Simulation summary

Hf2NbC2N (space group P3m1, no. 156) / DFT (PBE) / density of states within about 0.2 eV of the Fermi level: 0.264 states/eV per atom
Nb2W2CN (space group P4mm, no. 99) / DFT (PBEsol) / density of states within about 0.2 eV of the Fermi level: 0.351 states/eV per atom / shear modulus (Hill average): 175.8 GPa / Young's modulus (Hill average): 444.9 GPa / elastic constant C11: 537.3 GPa / elastic constant C12: 192.6 GPa / elastic constant C13: 204.8 GPa
TaNbB2 (space group P4/mmm, no. 123) / DFT (PBEsol) / density of states within about 0.2 eV of the Fermi level: 0.201 states/eV per atom / mean Fermi velocity: 5.605 10⁵ m/s / shear modulus (Hill average): 170.2 GPa / Young's modulus (Hill average): 418.8 GPa / elastic constant C11: 472.1 GPa / elastic constant C12: 215.2 GPa
B2 ZrRu (space group Pm-3m) / DFT (PBE) / density of states within about 0.2 eV of the Fermi level: 0.310 states/eV per atom / mean Fermi velocity: 6.119 10⁵ m/s / shear modulus (Hill average): 79.73 GPa / Young's modulus (Hill average): 208.8 GPa / elastic constant C11: 331.2 GPa / elastic constant C12: 108.4 GPa
Ta3Ru2Al (space group P4/mmm, no. 123) / DFT (PBEsol) / density of states within about 0.2 eV of the Fermi level: 0.692 states/eV per atom / shear modulus (Hill average): 85.74 GPa / Young's modulus (Hill average): 225.4 GPa / elastic constant C11: 403.2 GPa / elastic constant C12: 104.4 GPa / elastic constant C13: 141.7 GPa
AgAl (space group I41/amd, no. 141) / rev-vdW-DF2 / density of states within about 0.2 eV of the Fermi level: 0.348 states/eV per atom / mean Fermi velocity: 10.53 10⁵ m/s
MoReS4, atomically thin sheet, in-plane εxx = εyy = -1.2% / DFT (PBE) / density of states within about 0.2 eV of the Fermi level: 0.502 states/eV per atom / energy relative to the unstrained cell: 3.078 meV/atom / mean in-plane stress, positive in tension: -1.364 N/m
Na2Li (space group I4/mcm, no. 140) / r2SCAN meta-GGA / density of states within about 0.2 eV of the Fermi level: 0.473 states/eV per atom / Drude plasma energy (mean over directions): 5.765 eV / Drude plasma energy (in the basal plane): 5.642 eV / Drude plasma energy (along c): 6.003 eV / resistivity times mean free path, ρλ (mean over directions): 14.09 10⁻¹⁶ Ω m² / resistivity times mean free path, ρλ (in the basal plane): 15.04 10⁻¹⁶ Ω m²
Mo2SiP (space group P-6m2, no. 187) / DFT (PBEsol) / density of states within about 0.2 eV of the Fermi level: 0.444 states/eV per atom / mean Fermi velocity: 4.441 10⁵ m/s / shear modulus (Hill average): 131.1 GPa / Young's modulus (Hill average): 329.2 GPa / elastic constant C11: 328.1 GPa / elastic constant C12: 125.3 GPa
D022 TaNi3 / DFT (PBE) / density of states within about 0.2 eV of the Fermi level: 0.373 states/eV per atom / mean Fermi velocity: 4.383 10⁵ m/s
CuGeP2 (space group I-42d, no. 122) / revTPSS / density of states within about 0.2 eV of the Fermi level: 0.482 states/eV per atom
AlB2-type TiB2 (space group P6/mmm), -1.2% uniaxial strain along [1-100] / DFT (PBE) / density of states within about 0.2 eV of the Fermi level: 0.124 states/eV per atom
TaW2Nb (space group F-43m, no. 216) / PBE+SOC / density of states within about 0.2 eV of the Fermi level: 0.695 states/eV per atom / mean Fermi velocity: 6.602 10⁵ m/s
InTiAlP3 (space group P3m1, no. 156) / DFT (PBEsol) / density of states within about 0.2 eV of the Fermi level: 0.474 states/eV per atom / spin polarisation near the Fermi level: 45.75 % / largest spin moment on one atom: 0.650 μB
GdYSb2 (space group R-3m, no. 166) / DFT (PBE) (remark: doubtful: the average over energy may be far from the value at the Fermi level itself, and can even change the other way) / density of states within about 0.2 eV of the Fermi level: 0.158 states/eV per atom / mean Fermi velocity: 5.448 10⁵ m/s / spin polarisation near the Fermi level: 2.09 %
alpha-Ti (space group P63/mmc, no. 194), -3.6% biaxial strain parallel to (0001) / DFT-LDA / density of states within about 0.2 eV of the Fermi level: 1.121 states/eV per atom / Drude plasma energy (mean over directions): 3.726 eV / Drude plasma energy (in the basal plane): 3.514 eV / Drude plasma energy (along c): 4.118 eV / resistivity times mean free path, ρλ (mean over directions): 11.34 10⁻¹⁶ Ω m² / resistivity times mean free path, ρλ (in the basal plane): 13.59 10⁻¹⁶ Ω m²; vs observed: unstrained Ti (P63/mmc): plasma energy 2.52 eV (Drude fit by eye to infrared optical constants)
Cr3Si-type Nb3Sb, at 6 GPa / WC (remark: doubtful) / density of states within about 0.2 eV of the Fermi level: 0.458 states/eV per atom
LuHg (space group Pm-3m), on the lattice of LuAu / DFT (PBEsol) / density of states within about 0.2 eV of the Fermi level: 0.769 states/eV per atom / mean Fermi velocity: 4.688 10⁵ m/s
AuIn2 (space group Fm-3m, no. 225) / DFT (PBE) / density of states within about 0.2 eV of the Fermi level: 0.349 states/eV per atom / mean Fermi velocity: 11.78 10⁵ m/s
CdO (space group Fm-3m), at 2 GPa / WC (remark: doubtful) / density of states within about 0.2 eV of the Fermi level: 0.043 states/eV per atom
rocksalt LaSe / r2SCAN meta-GGA / density of states within about 0.2 eV of the Fermi level: 0.608 states/eV per atom / mean Fermi velocity: 6.814 10⁵ m/s / shear modulus (Hill average): 34.21 GPa / Young's modulus (Hill average): 88.78 GPa / elastic constant C11: 178.3 GPa / elastic constant C12: 20.44 GPa
TiW2 (space group I4/mmm, no. 139) / DFT (PBE) / density of states within about 0.2 eV of the Fermi level: 0.979 states/eV per atom / mean Fermi velocity: 4.241 10⁵ m/s
FeCoNi (space group I4mm, no. 107) / r2SCAN meta-GGA / density of states within about 0.2 eV of the Fermi level: 0.734 states/eV per atom / mean Fermi velocity: 3.475 10⁵ m/s / spin polarisation near the Fermi level: -59.85 % / largest spin moment on one atom: 2.898 μB
Pt2SeTe, atomically thin sheet, bilayer, 180° twist, Se on top of Pt / DFT-LDA / density of states within about 0.2 eV of the Fermi level: 0.531 states/eV per atom